Simulation summary

Formula & Space group & experimental value & Method & Volume [Å³ per atom] \\
\hline
cristobalite-type boron phosphate & - & volume 10.38 Å³/atom (diffraction) & r²SCAN & 11 \\
neodymium magnesium titanate & No. 148 & - & r²SCAN & 12 \\